DFT results

hexagonal calcium nickel silicide (CaNi<sub>2</sub>Si) in P6<sub>3</sub>/mmc, hexagonal
functional: r²SCAN
formation energy: -0.5 eV/atom

LiPd3H4 in Cccm
functional: r²SCAN
formation energy: -0.2 eV/atom

monoclinic lanthanum rhodium arsenide (La<sub>3</sub>Rh<sub>7</sub>As<sub>4</sub>) in C2/m, monoclinic
functional: r²SCAN
formation energy: -0.9 eV/atom

tetragonal actinium beryllium gallium oxide (AcBeGaO<sub>4</sub>) in I-4, tetragonal
functional: r²SCAN
formation energy: -2.9 eV/atom

trigonal intermetallic Ni<sub>2</sub>Sn<sub>2</sub>Al in P-3m1, trigonal
functional: GGA-PBEsol
formation energy: -0.3 eV/atom

orthorhombic perovskite strontium metaplumbate
functional: r2SCAN0
formation energy: -1.9 eV/atom
lab value: formation enthalpy -949.4 kJ/mol (powder, 298.15 K, isoperibol solution calorimetry in 6M HCl)

cubic Laves phase GdMg<sub>2</sub>
functional: r²SCAN
formation energy: -0.1 eV/atom

trigonal magnesium beryllium zinc telluride (MgBeZn<sub>4</sub>Te<sub>6</sub>) in P3m1, trigonal
functional: PET-OMat-S (machine-learned potential)
formation energy: -0.5 eV/atom

orthorhombic Dy<sub>4</sub>GaSbS<sub>9</sub> in Aea2, orthorhombic
functional: PBE0
formation energy: -1.8 eV/atom

orthorhombic calcium yttrium sulfide (Ca<sub>3</sub>YS<sub>4</sub>) in Pmmm, orthorhombic
functional: r²SCAN
formation energy: -2.4 eV/atom

cubic barium ruthenium hydride (BaRu<sub>2</sub>H<sub>6</sub>) in Fd-3m, cubic
functional: r²SCAN
formation energy: -0.3 eV/atom

monoclinic Hg<sub>5</sub>ZnS<sub>4</sub>TeSe in Pm, monoclinic
functional: r²SCAN
remark: doubtful
formation energy: -0.3 eV/atom

HfV(BO3)2 in R-3
functional: r2SCAN+U
formation energy: -3.0 eV/atom

monoclinic iron nickel phosphide (FeNiP<sub>6</sub>) in C2/m, monoclinic
functional: r²SCAN
formation energy: -0.4 eV/atom

Tl3Pm2TbTe6 in C2/m
functional: r2SCAN+rVV10
formation energy: -1.2 eV/atom

orthorhombic intermetallic Pt<sub>3</sub>Ni<sub>3</sub>Cd<sub>2</sub> in Pmmm, orthorhombic
functional: MACE-MPA-0 (machine-learned potential)
formation energy: -0.1 eV/atom

rhombohedral YbSiTe<sub>3</sub> in R-3, rhombohedral
functional: r2SCAN+rVV10
formation energy: -0.8 eV/atom

hexagonal intermetallic NdRhSn in P-62m, hexagonal
functional: r²SCAN
formation energy: -0.9 eV/atom

triclinic Mg<sub>3</sub>Mo<sub>2</sub>O<sub>8</sub>(SeO<sub>3</sub>) in P-1, triclinic
functional: r²SCAN
formation energy: -2.3 eV/atom

orthorhombic intermetallic Y<sub>4</sub>Cu<sub>3</sub>Au in Pmm2, orthorhombic
functional: r²SCAN
formation energy: -0.4 eV/atom

Pb3As2S8 in R-3c
functional: r²SCAN
formation energy: -0.4 eV/atom

rhombohedral barium hexafluoroplumbate(IV) (BaPbF<sub>6</sub>) in R-3m, rhombohedral
functional: r²SCAN
formation energy: -3.0 eV/atom

Ca2LaPt9 in R-3m
functional: r²SCAN
formation energy: -0.9 eV/atom

tetragonal scandium indium nitride (Sc<sub>2</sub>InN<sub>3</sub>) in P4/nmm, tetragonal
functional: r²SCAN
formation energy: -1.4 eV/atom